1. AsNiRh in P4/nmm: r2SCAN volume 13.1 Å³/atom [observed: volume 12.93 Å³/atom (diffraction)]
2. Na4CP2O7·2H2O in P-4: r2SCAN+rVV10 electrons per atom (filled shells, O 2p) 5.0, band centre from the valence band top (filled shells, O 2p) -3.54 eV
3. Mo(110) bonded to In2O3(110) (bixbyite type): r2SCAN+rVV10 (remark: this method failed a lab check: a work of adhesion's change between two substrates) work of separation 2.50 J/m², work of adhesion (at most twice the metal's surface energy) 2.50 J/m², contact angle 105 degrees
4. CeCl6NaRb in P-31c: HSE06 theoretical band gap 3.33 eV